Simulation summary

| formula | symmetry | system | method | remark | result | lab value |
|---|---|---|---|---|---|---|
| C12H10B2N2O2 | P21/c | - | r2SCAN+rVV10 | - | B/G 2.48; v_l 3.95 km/s; sound velocity v_T (shear mode) 2.02 km/s; average sound velocity 2.27 km/s; Debye temperature 319 K; κ_L,min 0.99 W m-1 K-1 | - |
| GaAs/In0.0625Ga0.9375As0.75P0.25 heterojunction, pseudomorphic on GaAs(001) | - | - | HSE06 + SOC | - | CBM of In0.0625Ga0.9375As0.75P0.25 relative to GaAs 0.0507 eV; VBM of GaAs relative to In0.0625Ga0.9375As0.75P0.25 0.0747 eV; calculated E_g(GaAs) 1.30 eV; calculated E_g(In0.0625Ga0.9375As0.75P0.25) 1.43 eV | - |
| (110)-oriented Hf2MoPd surface | P4/mmm | 4.7 Å film | PBEsol | - | electronic density of states near the Fermi level (within about 0.2 eV) 1.225 states/eV per atom | - |
| α-boron | R-3m | - | r2SCAN | - | vib. free energy (50 K) 133 meV/atom; vib. free energy (100 K) 133 meV/atom; vib. free energy (200 K) 131 meV/atom; vib. free energy (298 K) 128 meV/atom; vib. free energy (600 K) 94 meV/atom; vib. free energy (1000 K) 3 meV/atom | - |
| Ga3VZn3 | R-3m | - | HSEsol | - | electronic density of states near the Fermi level (within about 0.2 eV) 0.223 states/eV per atom | - |
| FeIrTaZn | F-43m | - | r2SCAN | - | largest spin magnetic moment in an atom-centered sphere 2.37 μ_B | - |
| Nb8W | I4/mmm | - | r2SCAN | metallic, and in good metals electrons carry most of the heat | B/G 7.03; v_l 4.78 km/s; sound velocity v_T (shear mode) 1.65 km/s; average sound velocity 1.88 km/s; Debye temperature 215 K; κ_L,min 0.66 W m-1 K-1 | - |
| NiPd5Te | P4/mmm | - | HSE06 | - | calculated E_gap 0.00 eV | - |
| ordered MgSnAs0.5P1.5 | C2 | - | HSE06 | - | calculated E_gap 1.88 eV | - |
| Ca3IrIn3Sn2 | P-62m | - | r2SCAN | - | free-carrier plasma frequency 3.50 eV; rms band velocity at the Fermi level 4.22 ×10⁵ m/s; electrical resistivity times electron MFP 19.4 ×10⁻¹⁶ Ω m²; min. plasma freq. 3.47 eV; maximum Drude plasma frequency 3.51 eV; ρλ product along the best axis 18.3 ×10⁻¹⁶ Ω m² | - |
| SrZrO3 | Imma | - | r2SCAN | - | m_h* (∥ c) 1.9 m_e; m_h* along a 2.0 m_e; b-axis hole mass m_h,b 5.7 m_e | - |
| RuAl2 | Fddd | +1.5% uniaxial strain along [010], other dimensions held | GW (G₀W₀@HSE06) | - | calculated E_gap 1.10 eV | unstrained RuAl2 (Fddd): band gap = 0.3 eV (polycrystal, 95% dense, Arrhenius fit of resistivity above 500 K) |
| Al4Au8Sr | I4/mmm | - | r2SCAN | - | CIE L* 87; a* value -1; CIELAB yellow-blue coordinate b* 5; CIE 1976 a,b chroma 5 | - |
| TaNi6Zn | P-6m2 | - | PBEsol | - | V/N 11.4 Å3/atom | - |
| magnesium boron nitride | P4/mmm | +2.4% uniaxial strain along [001] | r2SCAN | - | lattice parameter a 3.073 Å; unit cell dimension c 8.030 Å; mass density 2.753 g/cc; mean nearest-neighbour distance 1.771 Å; min. N–1NN distance 1.345 Å; maximum distance from N to its first-shell neighbors 2.173 Å | Mg3BN3 (tetragonal, high-pressure phase): density = 2.75 g/cm³ |
| (010)-oriented O3VZn surface | Cmcm | 5.1 Å film | r2SCAN+rVV10 | - | magnetic moment per atom 0.20 μB per atom | - |
| Al2Se2Te | I41md | missing Se atom (v_Se) | DD-RSH-CAM | - | (2+/0) level relative to the valence band maximum 1.31 eV; (2+/0) level's depth below the conduction band minimum 2.48 eV; (0/1-) level relative to the valence band maximum 2.33 eV; (0/1-) level's depth below the conduction band minimum 1.45 eV; (1-/2-) level relative to the valence band maximum 2.82 eV; (1-/2-) level's depth below the conduction band minimum 0.96 eV | - |
| indium oxybromide | Pmmn | - | r2SCAN+rVV10 | - | first-order pressure coefficient of the electronic gap -0.4 meV/GPa; calculated band gap volume deformation potential 0.01 eV; calculated derivative of the smallest direct gap with respect to ln V 0.29 eV; inverse volume compressibility 27.8 GPa | - |
| Ni contact on diamond (110) | - | - | r2SCAN | - | γ_int 3.68 J/m² | - |
| Al2Ir3Ta | P63/mmc | - | PBEsol | - | V/N 14.8 Å3/atom | - |
| La2Au3GaAl4 | P-4m2 | - | r2SCAN | - | ε_1 at 633 nm -0.67; optical dielectric constant (imaginary part, 633 nm) 16 | - |
| C2H2BClF3N | P-1 | - | r2SCAN+rVV10 | - | energy separation ΔE to the next valence band 0.00 eV | - |
| bridgmanite (magnesium metasilicate) | Pnma | Al substituting for Si (Al_Si), in the growth that favours it most | r2SCAN with HSE06 band edges | further charges may be stable | defect formation energy of the +1 charge state for E_F at the valence band edge 1.21 eV; defect formation energy of the -1 charge state for E_F at the valence band edge 2.23 eV | - |
| N2SZr2 | P63/mmc | - | r2SCAN | - | m_e* in the ab plane 0.35 m_e; electron effective mass along the c axis 0.85 m_e | - |
| pyrite-type magnesium ditelluride | - | Br substituting for Te (Br_Te), in the growth that favours it most | r2SCAN+rVV10 with HSE06 band edges | - | defect formation energy of the +1 charge state for E_F at the valence band edge 0.99 eV; defect formation energy of the 0 charge state for E_F at the valence band edge 1.16 eV; defect formation energy of the -1 charge state for E_F at the valence band edge 2.10 eV | - |
| Ca5Au2Ge | I4/mcm | - | r2SCAN | - | unscreened Drude plasma energy 1.94 eV; first (lowest) plasmon energy 10.70 eV; −ε_1/ε_2 at 633 nm 0.18; solar energy absorption of an opaque layer 45 %; visible transmittance T_vis at a film thickness of 10 nm 35 %; energy width ΔE of the hyperbolic window 0.00 eV | - |
| Ba4MgO30Ta10 | Imm2 | - | r2SCAN shifted to the HSE06 gap | - | refractive index along the a axis at 589 nm 2.19; n_b(589 nm) 2.13; refractive index n_c at 589 nm 2.15 | - |
| NbRuBi | F-43m | - | PET-OMat-S+D3(BJ) (machine-learned potential) | - | softest optical mode frequency at q = 0 (negative if unstable) 162.9 cm-1 | - |
| BaMgSr2 | I4/mmm | - | r2SCAN | - | mean atoms-in-molecules (AIM) charge on Ba 0.76 e; mean atoms-in-molecules (AIM) charge on Sr 0.33 e; mean atoms-in-molecules (AIM) charge on Mg -1.43 e | - |
| AgCuGeHgSe4 | I-4 | - | WC | doubtful: it includes the strain energy of another functional's geometry | E_form -0.20 eV atom⁻¹ | - |
| Cd2F7K2Tl | I4/mmm | - | r2SCAN shifted to the HSE06 gap | - | refractive index at 589 nm (E ⊥ c) 1.57; refractive index n_c at 589 nm 1.58 | - |
| MgPt2SrTi | I-4m2 | - | r2SCAN | - | worst-axis ρ_0λ 27.3 ×10⁻¹⁶ Ω m² | - |